Computed values

With rev-vdW-DF2, we obtain for Ca1 N2 Ti1 (P4/nmm) a volume per atom of 13.4 A^3/atom. In experiments on Ca1 N2 Ti1 (Pmmn), the volume is 13.41 Å³/atom (293 K, diffraction).
With r²SCAN, we obtain for LaMnSbO (P4/nmm) a magnetic moment per atom of 0.00 μB per atom.
Calculations on Ho2LuAlS6 (R3) with r²SCAN+rVV10 yield a crystal density of 5.39 g/cm^3 and a decomposition energy (negative if stable) of 85 meV/atom.
Calculations on F2 Fe1 O2 Sb1 (C2/c) (+1% biaxial strain in the (100) plane) with r²SCAN yield a largest on-site spin moment of 4.162 μ_B, a total energy per atom referenced to zero strain of 0.766 meV/atom and an average in-plane normal stress (+ tensile, − compressive) of 1.394 GPa.
Calculations on Cu1 O6 Pb2 Zn1 (R3) with GGA-PBE yield a density of electronic states g(E) within roughly 0.2 eV on either side of the Fermi level of 0.603 states/eV per atom.
Calculations on Cr2 F7 (Imma) with r²SCAN+U yield a crystal density of 3.27 g/cm^3 and a decomposition energy (negative if stable) of 24 meV/atom.
With PBEsol, harmonic, we obtain for B2 ErAu a maximum lattice vibrational frequency at the PBEsol level of 133 cm⁻¹, a frequency of the strongest phonon instability calculated with PBEsol (imaginary shown as negative, 0 if no mode is unstable) of 0 cm⁻¹ and a lowest Γ-point optical phonon frequency (PBEsol, negative if imaginary) of 86 cm⁻¹.
Calculations on antiperovskite Sc3InN (Pm-3m) with GGA-PBE (remark: without LO-TO splitting) yield a highest phonon wavenumber at q = 0 (without LO–TO splitting) of 459 cm⁻¹.
Calculations on Mn1 N1 Rh1 (P4/mmm) with r²SCAN yield a formation energy per atom of -0.35 eV atom⁻¹.
Calculations on SmAuGe (P63mc) with GGA-PBE yield a volume per atom of 22.2 A^3/atom.
With r²SCAN, we obtain for Fe3 La3 Mn2 O12 (R3) (remark: the magnetic order is undecided) a magnetic moment per atom of 0.15 μB per atom.
Calculations on Cu3Au-type PdCu3 (+0.8% biaxial strain in the (001) plane) with r²SCAN (remark: doubtful) yield a mean Fermi speed of 7.348 10⁵ m/s.
Calculations on I7 Na1 O18 (P3) with r²SCAN+rVV10 yield a crystal density of 5.15 g/cm^3 and an energy of cohesion of 2.80 eV atom⁻¹.
Calculations on PbHgO2 (R-3m) with optB86b-vdW yield a crystal density of 8.79 g/cm^3 and a decomposition energy (negative if stable) of 36 meV/atom.
Calculations on NaCl-type calcium selenide (-1% biaxial strain in the (001) plane) with GGA-PBEsol yield a min. optical phonon freq. at Γ (imag. as negative) of 175.5 cm⁻¹, a directionally averaged lattice thermal conductivity κL at room temperature of 16.72 W/(m·K), a basal-plane (⊥ c) lattice thermal conductivity at room temperature of 17.57 W/(m·K), a phonon thermal conductivity along the c-axis at room temperature of 15.02 W/(m·K) and an isotropic average of the lattice thermal conductivity tensor at room temperature in the absence of isotopic disorder of 18.23 W/(m·K).
Calculations on Ac1 F6 Y1 (P21/m) with r²SCAN+rVV10 yield a volume per atom of 13.6 A^3/atom.